formula & symmetry & case & measured & theory & calculated band gap [eV] \\
\hline
Tl2Si4O9 & C2 & - & - & r2SCAN+rVV10 & 3.46 \\
SrKSF & P4/mmm & - & - & DFT-HSE06 & 4.01 \\
cubic barium zirconate & - & - & band gap = 5.0 eV (perovskite, powder, optical spectroscopy) & DFT-PBEsol & 3.05 \\
Hf2BiRbO6 & Amm2 & - & - & HSEsol & 5.24 \\
B1 strontium selenide & - & strained +6.75% in shear between [001] and [110] & unstrained SrSe (NaCl type, Fm-3m): optical gap = 3.73 eV (300 K, absorption edge) & DFT-PBE & 1.99 \\
V2AcCs3O8 & P-3m1 & - & - & DFT-HSE06 & 5.14 \\
Mo2Ta2O11 & R-3m & - & - & r2SCAN+rVV10 & 3.10 \\
FeMnCsSe3 & C2/m & - & - & r2SCAN+rVV10 & 1.03 \\